{"compound": "TbBr", "space_group": "R-3m, rhombohedral", "method": "r²SCAN+rVV10", "remark": "4f levels left out", "computed bandgap [eV]": 0.7}
{"compound": "LaNdCl6", "space_group": "P-6", "method": "HSE06", "remark": "4f levels left out", "computed bandgap [eV]": 5.7}
{"compound": "SrCa2WN4", "space_group": "Pbca, orthorhombic", "method": "DD-r²SCANH with spin-orbit coupling", "computed bandgap [eV]": 4.3}
{"compound": "Mg3AuBi", "space_group": "P21/m, monoclinic", "method": "HSE06", "computed bandgap [eV]": 0.0}
{"compound": "HgGaBr4", "space_group": "P-1, triclinic", "system": "at a pressure of 4.5 GPa", "method": "GW (G₀W₀@r²SCAN)", "computed bandgap [eV]": 4.0}
{"compound": "PtPd2Au", "space_group": "P4/mmm, tetragonal", "system": "(001) biaxial strain, ε = +3%", "method": "rMS-RPBEl", "computed bandgap [eV]": 0.0}
{"compound": "Ga4GeSb2Te", "space_group": "I-42m, tetragonal", "method": "HSE06+D3", "computed bandgap [eV]": 1.0}
{"compound": "Al5NP3As", "space_group": "Imm2, orthorhombic", "method": "HSE12", "computed bandgap [eV]": 2.1}
{"compound": "InSe", "space_group": "I4/mcm, tetragonal", "method": "HSE06", "computed bandgap [eV]": 0.2, "expt.": "InSe (phase not stated): band gap 1.3 eV (298 K, direct, bulk)"}
{"compound": "A15 Nb3Ir", "system": "(001) biaxial strain, ε = -0.5%", "method": "HSE06", "computed bandgap [eV]": 0.0, "expt.": "unstrained Nb3Ir (Pm-3n): band gap 0 eV (a metal, no gap)"}
{"compound": "CaB2SiO6", "space_group": "R-3, rhombohedral", "system": "(11-20) biaxial strain, ε = +1%", "method": "mBJ", "computed bandgap [eV]": 8.1}
{"compound": "B2SO6", "space_group": "C2, monoclinic", "method": "r²SCAN+rVV10", "computed bandgap [eV]": 7.1}
{"compound": "SrAl2O4", "space_group": "P21, monoclinic", "method": "revTPSS", "computed bandgap [eV]": 4.4, "expt.": "optical gap 6.5 eV (onset of fundamental absorption in VUV spectra)"}
{"compound": "Fe6CoNi5", "space_group": "P2/m, monoclinic", "system": "at a pressure of 6 GPa", "method": "r²SCAN", "computed bandgap [eV]": 0.0}
{"compound": "AgCd2InS4", "space_group": "I-42m, tetragonal", "system": "at a pressure of 1.5 GPa", "method": "PBEsol", "computed bandgap [eV]": 0.6}
{"compound": "In0.75Bi0.25N", "space_group": "P63mc, hexagonal", "system": "statistically disordered mixed crystal", "method": "HSE06", "remark": "The cell didn't keep the structure that is given, since its atoms moved up to 1.4 Å from their sites, so its values are those of a distorted form", "computed bandgap [eV]": 1.1}